Computed values

r2SCAN run on monoclinic Ga8As7Sb (#6), Fe incorporated on the Ga sublattice (Fe(Ga)) (site 3 of 8), 1 in 16 finished: lattice parameter a = 9.640 Å, length of lattice vector b = 4.040 Å, cell parameter along the c axis = 9.638 Å, average nearest-neighbor distance at the 4-coordinate dopant site = 2.436 Å, volume change per atom = -0.106 %
r2SCAN+D3(BJ) run on trigonal TiPt2Se4Te2 (#164), -1% uniaxial strain along [11-20] finished: lattice parameter a = 3.788 Å, cell parameter along the c axis = 16.68 Å, density ρ = 8.135 g/cm³, mean distance to the closest neighbouring atom = 2.580 Å, shortest Pt nearest-neighbour distance = 2.541 Å, largest Pt–ligand distance in the first coordination shell = 2.627 Å
r2SCAN run on orthorhombic Ru2TaVO8 (#44) finished: lattice parameter a = 6.609 Å, length of lattice vector b = 6.665 Å, cell parameter along the c axis = 5.746 Å, density ρ = 7.375 g/cm³, mean distance to the closest neighbouring atom = 1.928 Å, shortest V nearest-neighbour distance = 1.833 Å
r2SCAN run on Hf2PdNi3Al2 (P3m1), -1% uniaxial strain along [11-20] finished: lattice parameter a = 4.099 Å, cell parameter along the c axis = 8.179 Å, density ρ = 9.744 g/cm³, mean distance to the closest neighbouring atom = 2.495 Å, shortest Al nearest-neighbour distance = 2.426 Å, largest Al–ligand distance in the first coordination shell = 2.527 Å
rev-vdW-DF2 run on 1T-nickel ditelluride finished: lattice parameter a = 3.870 Å, cell parameter along the c axis = 5.241 Å; vs measured: a = 3.869, c = 5.308 Å (melonite, cadmium iodide type)
r2SCAN run on trigonal Al6P5As (#156), at 1 GPa finished: lattice parameter a = 3.879 Å, cell parameter along the c axis = 19.00 Å, density ρ = 2.627 g/cm³, mean distance to the closest neighbouring atom = 2.366 Å, shortest As nearest-neighbour distance = 2.405 Å, largest As–ligand distance in the first coordination shell = 2.441 Å
r2SCAN+D4 run on defect chalcopyrite zinc thiogallate finished: lattice parameter a = 5.281 Å, cell parameter along the c axis = 10.339 Å; vs measured: a = 5.274, c = 10.44 Å (defect chalcopyrite, 298 K, structure assignment uncertain)
HSE06 run on InAl3As2Sb2 (R3m), -3% biaxial strain in the (0001) plane finished: lattice parameter a = 4.138 Å, cell parameter along the c axis = 42.52 Å, density ρ = 4.654 g/cm³, mean distance to the closest neighbouring atom = 2.534 Å, shortest As nearest-neighbour distance = 2.446 Å, largest As–ligand distance in the first coordination shell = 2.645 Å
r2SCAN run on tetragonal CsK2TeH (#123) finished: lattice parameter a = 5.518 Å, cell parameter along the c axis = 5.727 Å, density ρ = 3.235 g/cm³, mean distance to the closest neighbouring atom = 3.009 Å, mean nearest-neighbour (NN) distance of cesium for a coordination number of 2 = 2.864 Å
r2SCAN run on monoclinic AlBiS2 (#15) finished: lattice parameter a = 16.51 Å, length of lattice vector b = 3.518 Å, cell parameter along the c axis = 6.122 Å, density ρ = 5.651 g/cm³, mean distance to the closest neighbouring atom = 2.499 Å, conventional unit-cell parameter β = 97.38 deg
r2SCAN run on Ti3W3Al2C4 (P3m1), Mo substituting for Ti (site 3 of 3), 16.7% Mo finished: lattice parameter a = 3.018 Å, cell parameter along the c axis = 18.80 Å, average nearest-neighbor distance at the 6-coordinate dopant site = 2.191 Å, volume change per atom = 0.032 %
RPBE run on orthorhombic Cs2Sb (#62) (remark: it relaxed far from the starting structure) finished: lattice parameter a = 17.146 Å, length of lattice vector b = 6.716 Å, cell parameter along the c axis = 11.636 Å; vs measured: a = 15.985, b = 6.319, c = 10.995 Å (diffraction, on the paper's own axes)
HSE06 run on orthorhombic RbKAu2S2 (#38), P incorporated on the S sublattice (P(S)) (6-fold site), 1 in 8 finished: lattice parameter a = 6.981 Å, length of lattice vector b = 6.592 Å, cell parameter along the c axis = 7.989 Å, average nearest-neighbor distance at the 2-coordinate dopant site = 2.298 Å, volume change per atom = 0.580 %
HSE06 run on rhombohedral Mg7S5Se2 (#166), -2.4% biaxial strain in the (0001) plane finished: lattice parameter a = 3.634 Å, cell parameter along the c axis = 64.67 Å, density ρ = 3.290 g/cm³, mean distance to the closest neighbouring atom = 2.592 Å, shortest Se nearest-neighbour distance = 2.655 Å, largest Se–ligand distance in the first coordination shell = 2.655 Å
r2SCAN run on orthorhombic Ca2Ag5Zn5 (#47) finished: lattice parameter a = 4.485 Å, length of lattice vector b = 5.288 Å, cell parameter along the c axis = 9.507 Å
PBEsol run on CoIrAl (F-43m), spins parallel finished: lattice parameter a = 5.701 Å, density ρ = 9.969 g/cm³, mean distance to the closest neighbouring atom = 2.469 Å